First-principles data

| Compound | Space group | Case | Method | Remark | Result | experiment |
|---|---|---|---|---|---|---|
| tetragonal Nb2Ni9Ga | P4/mmm, No. 123 | - | DFT-r2SCAN | - | average Bader volume per Nb atom 12.1 Å^3; average Bader volume per Ni atom 11.7 Å^3; average Bader volume per Ga atom 11.5 Å^3 | - |
| monoclinic ordered Sn0.25Ge0.75Te | Pm, No. 6 | B-for-Ge substitution (site 2 of 3), site fraction 1/12 | DFT-HSE06 | doubtful: it includes the strain energy of another functional's geometry | energy of substitution 2.6 eV | - |
| Ag2InSbSe4 | Cmme | - | DFT-HSE06 | doubtful: it includes the strain energy of another functional's geometry | formation energy per atom -0.3 eV atom⁻¹ | - |
| hexagonal Cr4Al2SiC | P-6m2, No. 187 | - | DFT-PBEsol | - | cell volume per atom 12 Å3/atom | - |
| orthorhombic TiTaN | Pmn2_1, No. 31 | - | DFT-PBEsol | - | formation energy per atom -1.3 eV atom⁻¹ | - |
| triclinic Au3AlBi | P-1, No. 2 | - | DFT-HSE06 | - | calculated band gap E_g 0.0 eV | - |
| orthorhombic Be2SiO4 | Pnnm, No. 58 | - | DFT-r2SCAN | - | cell volume per atom 7 Å3/atom | Be2SiO4 (R-3): volume = 8.75 Å³/atom (298 K, diffraction) |
| orthorhombic K2LiTiP2 | Ibam, No. 72 | - | DFT-r2SCAN | - | formation energy per atom -0.8 eV atom⁻¹ | - |
| a-HfO2-TiO2-ZrO2-Sc2O3 (24.5 mol% TiO2, 17 mol% ZrO2 and 6.4 mol% Sc2O3, balance HfO2) | - | - | r2SCAN+rVV10 | a learned potential made the glass | constant-volume specific heat (harmonic approximation, 500 K) 0.435 J g⁻¹ K⁻¹; constant-volume specific heat (harmonic approximation, 600 K) 0.450 J g⁻¹ K⁻¹ | - |
| quaternary Heusler VFeCoAl | - | - | DFT-r2SCAN | - | volume-normalized absorption cross section of a small nanosphere in water (400–700 nm) 8.0 μm²/μm³; volume-normalized absorption cross section of a small nanosphere in water (700–1350 nm) 3.3 μm²/μm³ | - |
| orthorhombic Hf3MnN | Cmcm, No. 63 | - | PBEsol+DMFT | - | largest long-lived d-shell local moment in the paramagnetic state 0.678 μ_B; largest instantaneous d-shell magnetic moment 2.082 μ_B; quasiparticle mass enhancement 1.260 | - |
| orthorhombic VSe2 | Fmm2, No. 42 | - | r2SCAN+rVV10 | elastically unstable | stiffness coefficient c11 142 GPa; stiffness coefficient c12 14.3 GPa; stiffness coefficient c13 46.6 GPa; stiffness coefficient c22 39.4 GPa; stiffness coefficient c23 6.4 GPa; stiffness coefficient c33 142 GPa | - |
| monoclinic CuAg5 | C2/m, No. 12 | - | DFT-r2SCAN | - | interband contribution to ε_2 at 3 eV 2.4; interband contribution to ε_2 at 5 eV 4.0 | - |
| monoclinic TiSi2O6 | C2/c, No. 15 | F-for-O substitution, Wyckoff site 8f, x = 0.14, y = 0.24, z = 0.22 | DFT-HSE06 | further charges may be stable | (0/+) charge transition level above the VBM 3.74 eV; donor ionization energy (0/+) 1.47 eV | - |
| orthorhombic SrSnO3 | Pnma, No. 62 | - | r2SCAN shifted to the HSE06 gap | - | refractive index along the a axis at 589 nm 1.96; refractive index n along [010] at λ = 589 nm 1.96; n (E ∥ c, λ = 589 nm) 1.97 | - |
| triclinic C8H12O4 | P-1, No. 2 | - | r2SCAN+rVV10 | - | electron effective mass for density of states calculations 8.1 m0; 300 K effective density of conduction-band states N_C 5.7e+20 cm^-3; energy of the next conduction band above the lowest one 0.48 eV; hole eff. mass 2.9 m0; DOS effective mass m*_DOS (holes) 5.3 m0; VB effective density of states at 300 K 3.1e+20 cm^-3 | - |
| monoclinic Nd2CoPtO6 | P2_1/c, No. 14 | - | r2SCAN+U | - | rms displacement u_rms of Pt along [100] at T = 298 K 0.057 angstrom; √⟨u_b²⟩ of Pt at 298 K 0.055 angstrom; root mean square atomic displacement (Pt, ∥ c, 298 K) 0.056 angstrom; rms displacement u_rms of O along [100] at T = 298 K 0.082 angstrom; √⟨u_b²⟩ of O at 298 K 0.081 angstrom; root mean square atomic displacement (O, ∥ c, 298 K) 0.083 angstrom | - |
| monoclinic La2PdS3 | C2/c, No. 15 | - | r2SCAN+rVV10 | - | E(VB) − E(VB−1) 0.40 eV | - |
| cubic EuPdSi | P2_13, No. 198 | - | DFT-r2SCAN | - | formation energy per atom -0.9 eV atom⁻¹ | - |
| triclinic C16H19CrS2 | P-1, No. 2 | - | r2SCAN+rVV10 | - | electron effective mass for density of states calculations 5.8 m0; 300 K effective density of conduction-band states N_C 3.5e+20 cm^-3; energy of the next same-spin conduction band above the lowest conduction band 0.06 eV; DOS effective mass m*_DOS (holes) 19 m0; VB effective density of states at 300 K 2e+21 cm^-3; spacing between the uppermost valence band and the next one of like spin 0.26 eV | - |
| monoclinic Ba5SrO6 | C2/m, No. 12 | - | DFT-r2SCAN | - | m_e* 0.52 m0 | - |
| Si(111) contacted by PtSi, with interfacial Ca | - | - | DFT-r2SCAN | - | γ_int 0.36 J/m^2 | - |
| PbS(100)/NaRhO2(10-14) interface | - | - | r2SCAN+rVV10 with HSE06 band edges | - | hole barrier from PbS into NaRhO2 0.347 eV; electron barrier from NaRhO2 into PbS -2.46 eV | - |
| Se2I | C2/m | - | PBEsol+D3 | doubtful: it includes the strain energy of another functional's geometry | formation energy per atom -0.1 eV atom⁻¹ | - |
| monoclinic TlSr2LaS4 | P2/m, No. 10 | - | DFT-r2SCAN | - | r²SCAN bandgap excluding SOC 0.90 eV | - |
| cubic MoF6 | Im-3m, No. 229 | - | HSE06+D3 | - | total magnetic moment per atom 0.0 Bohr magnetons per atom | - |
| monoclinic C9H6N2O3 | P2_1/c, No. 14 | - | r2SCAN+rVV10 | - | electron effective mass for density of states calculations 11 m0; 300 K effective density of conduction-band states N_C 9e+20 cm^-3; energy of the next conduction band above the lowest one 0.00 eV; hole eff. mass 9.3 m0; DOS effective mass m*_DOS (holes) 9.5 m0; VB effective density of states at 300 K 7.3e+20 cm^-3 | - |
| TiAl3(001)/TiSi(110) interface | - | - | r2SCAN+rVV10 | - | work of separation W_sep 2.86 J/m^2; minimum atom–atom distance between film and substrate 2.40 angstrom; work function of TiAl3 minus that of TiSi 0.353 eV | - |
| rhombohedral Cu3VS3Te | R3m, No. 160 | - | MS-B86bl | - | cell volume per atom 21 Å3/atom | - |
| tetragonal Nb2RuSi2 | P4/mbm, No. 127 | - | DFT-r2SCAN | - | cell volume per atom 15 Å3/atom | - |
| tetragonal RuRh9Pt2 | P4/mmm, No. 123 | - | DFT-r2SCAN | - | L* value 92; CIELAB a* 0.00; b* 3; C* value in CIELAB color space 3 | - |
| tetragonal CsRbSr2Bi2 | P4mm, No. 99 | - | r2SCAN+rVV10 shifted to the HSE06 gap | - | n_⊥c (λ = 589 nm) 3.22; n (E ∥ c, λ = 589 nm) 3.46 | - |